Compound, Space group, System, Functional, Remark, Result, lab value
Mg6ZnMnO8, P4/mmm, at 600 K, r²SCAN+U, -, lattice thermal conductivity (κl) along [100] 9.6 W m⁻¹ K⁻¹; LTC along the b-axis 9.6 W m⁻¹ K⁻¹; lattice part of the thermal conductivity along c 9.8 W m⁻¹ K⁻¹, -
triclinic BaAg2ZnF8, P-1, at a temperature of 300 K, r2SCAN, -, lattice thermal conductivity (kL) 1.9 W m⁻¹ K⁻¹; isotopically pure κph 1.9 W m⁻¹ K⁻¹; κph with boundary scattering for 100 nm grains 1.6 W m⁻¹ K⁻¹; thermal diffusivity due to phonons 0.77 mm²/s; CV per unit volume 2.43 MJ/(m³ K); heat-capacity-weighted anharmonic phonon linewidth as a percentage of frequency 5.9, -
brownmillerite-type Ca2Al2O5, -, at a temperature of 300 K, r2SCAN, -, lattice thermal conductivity (kL) 5.5 W m⁻¹ K⁻¹; isotopically pure κph 5.5 W m⁻¹ K⁻¹; κph with boundary scattering for 100 nm grains 4.0 W m⁻¹ K⁻¹; thermal diffusivity due to phonons 2.1 mm²/s; CV per unit volume 2.67 MJ/(m³ K); heat-capacity-weighted anharmonic phonon linewidth as a percentage of frequency 3.3, -
2H-SiC, -, at a temperature of 300 K, r2SCAN, -, lattice thermal conductivity (kL) 480 W m⁻¹ K⁻¹; isotopically pure κph 540 W m⁻¹ K⁻¹; κph with boundary scattering for 100 nm grains 100 W m⁻¹ K⁻¹; thermal diffusivity due to phonons 220 mm²/s; CV per unit volume 2.15 MJ/(m³ K); heat-capacity-weighted anharmonic phonon linewidth as a percentage of frequency 0.13, SiC (phase not stated): thermal conductivity = 4.9 W/(cm K) (approximate)
orthorhombic GeVO4, Cmmm, at a temperature of 600 K, r²SCAN+U, -, lattice thermal conductivity (κl) along [100] 10 W m⁻¹ K⁻¹; LTC along the b-axis 12 W m⁻¹ K⁻¹; lattice part of the thermal conductivity along c 16 W m⁻¹ K⁻¹, -
BaPtTe, P63/mmc, at 300 K, r²SCAN+rVV10, "metallic, and in good metals electrons carry most of the heat; the lattice part leaves out scattering by electrons, so may be too high", lattice thermal conductivity (κl) along [100] 2.4 W m⁻¹ K⁻¹; LTC along the b-axis 2.4 W m⁻¹ K⁻¹; lattice part of the thermal conductivity along c 1.9 W m⁻¹ K⁻¹, -
triclinic MgIn2VO6, P1, at a temperature of 300 K, r²SCAN+U, -, lattice thermal conductivity (κl) along [100] 8.1 W m⁻¹ K⁻¹; LTC along the b-axis 7.9 W m⁻¹ K⁻¹; lattice part of the thermal conductivity along c 7.6 W m⁻¹ K⁻¹, -
L12 Cu3Au, Pm-3m, at a temperature of 300 K, r2SCAN, "metallic, and in good metals electrons carry most of the heat; the lattice part leaves out scattering by electrons, so may be too high", lattice thermal conductivity (kL) 3.6 W m⁻¹ K⁻¹; isotopically pure κph 3.6 W m⁻¹ K⁻¹; κph with boundary scattering for 100 nm grains 2.7 W m⁻¹ K⁻¹; thermal diffusivity due to phonons 1.2 mm²/s; CV per unit volume 3.05 MJ/(m³ K); heat-capacity-weighted anharmonic phonon linewidth as a percentage of frequency 3.5, -
orthorhombic Sr2Bi2O5, Pnma, at a temperature of 600 K, r2SCAN, -, lattice thermal conductivity (kL) 1.6 W m⁻¹ K⁻¹; isotopically pure κph 1.6 W m⁻¹ K⁻¹; κph with boundary scattering for 100 nm grains 1.3 W m⁻¹ K⁻¹; thermal diffusivity due to phonons 0.76 mm²/s; CV per unit volume 2.09 MJ/(m³ K); heat-capacity-weighted anharmonic phonon linewidth as a percentage of frequency 6.8, -
cubic LiZrNiGa, F-43m, at a temperature of 600 K, r2SCAN, -, lattice thermal conductivity (kL) 9.5 W m⁻¹ K⁻¹; isotopically pure κph 10 W m⁻¹ K⁻¹; κph with boundary scattering for 100 nm grains 7.5 W m⁻¹ K⁻¹; thermal diffusivity due to phonons 3.3 mm²/s; CV per unit volume 2.86 MJ/(m³ K); heat-capacity-weighted anharmonic phonon linewidth as a percentage of frequency 0.79, -
monoclinic Y2O3, -, at a temperature of 300 K, r2SCAN, -, lattice thermal conductivity (κl) along [100] 4.4 W m⁻¹ K⁻¹; LTC along the b-axis 5.3 W m⁻¹ K⁻¹; lattice part of the thermal conductivity along c 4.0 W m⁻¹ K⁻¹, "Y2O3 (Ia-3): thermal conductivity = 14 W/(m K) (293 K), thermal conductivity = 14.8 W/(m K) (polycrystal, 99.99% dense, 295 K, laser flash)"
monoclinic AlVO3, P21/m, at a temperature of 300 K, r²SCAN+U, -, lattice thermal conductivity (kL) 26 W m⁻¹ K⁻¹; isotopically pure κph 26 W m⁻¹ K⁻¹; κph with boundary scattering for 100 nm grains 14 W m⁻¹ K⁻¹; thermal diffusivity due to phonons 9.8 mm²/s; CV per unit volume 2.61 MJ/(m³ K); heat-capacity-weighted anharmonic phonon linewidth as a percentage of frequency 1.1, -
CaPdF6, R-3, at 300 K, r2SCAN, -, lattice thermal conductivity (kL) 1.8 W m⁻¹ K⁻¹; isotopically pure κph 1.8 W m⁻¹ K⁻¹; κph with boundary scattering for 100 nm grains 1.5 W m⁻¹ K⁻¹; thermal diffusivity due to phonons 0.76 mm²/s; CV per unit volume 2.40 MJ/(m³ K); heat-capacity-weighted anharmonic phonon linewidth as a percentage of frequency 6.0, -
orthorhombic SrBiO2I, Cmcm, at a temperature of 600 K, r2SCAN, -, lattice thermal conductivity (κl) along [100] 1.7 W m⁻¹ K⁻¹; LTC along the b-axis 0.54 W m⁻¹ K⁻¹; lattice part of the thermal conductivity along c 2.5 W m⁻¹ K⁻¹, -
tetragonal La2Pd2O5, P42/m, at a temperature of 300 K, r2SCAN, -, lattice thermal conductivity (kL) 8.4 W m⁻¹ K⁻¹; isotopically pure κph 8.6 W m⁻¹ K⁻¹; κph with boundary scattering for 100 nm grains 4.9 W m⁻¹ K⁻¹; thermal diffusivity due to phonons 3.5 mm²/s; CV per unit volume 2.41 MJ/(m³ K); heat-capacity-weighted anharmonic phonon linewidth as a percentage of frequency 1.1, -
monoclinic SrCa5Te6, C2/m, at a temperature of 600 K, r²SCAN+rVV10, -, lattice thermal conductivity (κl) along [100] 3.4 W m⁻¹ K⁻¹; LTC along the b-axis 3.2 W m⁻¹ K⁻¹; lattice part of the thermal conductivity along c 3.4 W m⁻¹ K⁻¹, -
rhombohedral GaCr3HfSe8, R3m, at a temperature of 600 K, r2SCAN, -, lattice thermal conductivity (κl) along [100] 3.1 W m⁻¹ K⁻¹; LTC along the b-axis 3.1 W m⁻¹ K⁻¹; lattice part of the thermal conductivity along c 3.2 W m⁻¹ K⁻¹, -
monoclinic CuP2, P21/c, at a temperature of 600 K, r2SCAN, -, lattice thermal conductivity (κl) along [100] 1.5 W m⁻¹ K⁻¹; LTC along the b-axis 1.2 W m⁻¹ K⁻¹; lattice part of the thermal conductivity along c 1.5 W m⁻¹ K⁻¹, -
3R-MoSeS, -, at a temperature of 300 K, r²SCAN+rVV10, -, lattice thermal conductivity (κl) along [100] 68 W m⁻¹ K⁻¹; LTC along the b-axis 68 W m⁻¹ K⁻¹; lattice part of the thermal conductivity along c 3.3 W m⁻¹ K⁻¹, -
orthorhombic Ba4FeTaO8, Cmmm, at a temperature of 300 K, r²SCAN+U, -, lattice thermal conductivity (κl) along [100] 5.0 W m⁻¹ K⁻¹; LTC along the b-axis 3.6 W m⁻¹ K⁻¹; lattice part of the thermal conductivity along c 4.8 W m⁻¹ K⁻¹, -
hexagonal Ba2SrI6, P-62m, at a temperature of 300 K, r²SCAN+rVV10, -, lattice thermal conductivity (kL) 0.54 W m⁻¹ K⁻¹; isotopically pure κph 0.54 W m⁻¹ K⁻¹; κph with boundary scattering for 100 nm grains 0.49 W m⁻¹ K⁻¹; thermal diffusivity due to phonons 0.53 mm²/s; CV per unit volume 1.03 MJ/(m³ K); heat-capacity-weighted anharmonic phonon linewidth as a percentage of frequency 5.4, -
orthorhombic CuHg2InS4, Pmn21, at a temperature of 300 K, r2SCAN, -, lattice thermal conductivity (κl) along [100] 1.7 W m⁻¹ K⁻¹; LTC along the b-axis 0.93 W m⁻¹ K⁻¹; lattice part of the thermal conductivity along c 1.1 W m⁻¹ K⁻¹, -
trigonal BaCa2Te3, P-3m1, at a temperature of 600 K, r²SCAN+rVV10, -, lattice thermal conductivity (κl) along [100] 2.0 W m⁻¹ K⁻¹; LTC along the b-axis 2.0 W m⁻¹ K⁻¹; lattice part of the thermal conductivity along c 2.2 W m⁻¹ K⁻¹, -
FrLaF4, Pnma, at 300 K, r2SCAN, -, lattice thermal conductivity (κl) along [100] 1.5 W m⁻¹ K⁻¹; LTC along the b-axis 2.3 W m⁻¹ K⁻¹; lattice part of the thermal conductivity along c 1.0 W m⁻¹ K⁻¹, -
orthorhombic Ca2PbO4, Pbam, at a temperature of 600 K, r2SCAN, -, lattice thermal conductivity (kL) 3.8 W m⁻¹ K⁻¹; isotopically pure κph 3.8 W m⁻¹ K⁻¹; κph with boundary scattering for 100 nm grains 3.0 W m⁻¹ K⁻¹; thermal diffusivity due to phonons 1.3 mm²/s; CV per unit volume 2.85 MJ/(m³ K); heat-capacity-weighted anharmonic phonon linewidth as a percentage of frequency 4.4, -
Ca2AlTaO6, P21/c, at 300 K, r2SCAN, -, lattice thermal conductivity (kL) 6.5 W m⁻¹ K⁻¹; isotopically pure κph 6.5 W m⁻¹ K⁻¹; κph with boundary scattering for 100 nm grains 4.6 W m⁻¹ K⁻¹; thermal diffusivity due to phonons 2.3 mm²/s; CV per unit volume 2.83 MJ/(m³ K); heat-capacity-weighted anharmonic phonon linewidth as a percentage of frequency 1.8, -
GdInO3, P63cm, at 300 K, r2SCAN, -, lattice thermal conductivity (κl) along [100] 12 W m⁻¹ K⁻¹; LTC along the b-axis 12 W m⁻¹ K⁻¹; lattice part of the thermal conductivity along c 13 W m⁻¹ K⁻¹, -
monoclinic LiYbP4O12, C2/c, at a temperature of 300 K, r2SCAN, -, lattice thermal conductivity (kL) 2.1 W m⁻¹ K⁻¹; isotopically pure κph 2.1 W m⁻¹ K⁻¹; κph with boundary scattering for 100 nm grains 1.7 W m⁻¹ K⁻¹; thermal diffusivity due to phonons 1.0 mm²/s; CV per unit volume 2.14 MJ/(m³ K); heat-capacity-weighted anharmonic phonon linewidth as a percentage of frequency 1.9, -
orthorhombic Mg3Ti2O7, Cmc21, at a temperature of 600 K, r2SCAN, -, lattice thermal conductivity (kL) 2.7 W m⁻¹ K⁻¹; isotopically pure κph 2.7 W m⁻¹ K⁻¹; κph with boundary scattering for 100 nm grains 2.5 W m⁻¹ K⁻¹; thermal diffusivity due to phonons 0.70 mm²/s; CV per unit volume 3.79 MJ/(m³ K); heat-capacity-weighted anharmonic phonon linewidth as a percentage of frequency 7.3, -
CuCoO3, R-3, at 300 K, r²SCAN+U, -, lattice thermal conductivity (κl) along [100] 36 W m⁻¹ K⁻¹; LTC along the b-axis 36 W m⁻¹ K⁻¹; lattice part of the thermal conductivity along c 39 W m⁻¹ K⁻¹, -
monoclinic NiGa2GeO6, C2/c, at a temperature of 600 K, r²SCAN+U, -, lattice thermal conductivity (κl) along [100] 8.2 W m⁻¹ K⁻¹; LTC along the b-axis 9.0 W m⁻¹ K⁻¹; lattice part of the thermal conductivity along c 12 W m⁻¹ K⁻¹, -
monoclinic SnTeSe4, P2/m, at a temperature of 600 K, r²SCAN+rVV10, -, lattice thermal conductivity (kL) 1.9 W m⁻¹ K⁻¹; isotopically pure κph 1.9 W m⁻¹ K⁻¹; κph with boundary scattering for 100 nm grains 1.5 W m⁻¹ K⁻¹; thermal diffusivity due to phonons 1.3 mm²/s; CV per unit volume 1.51 MJ/(m³ K); heat-capacity-weighted anharmonic phonon linewidth as a percentage of frequency 6.2, -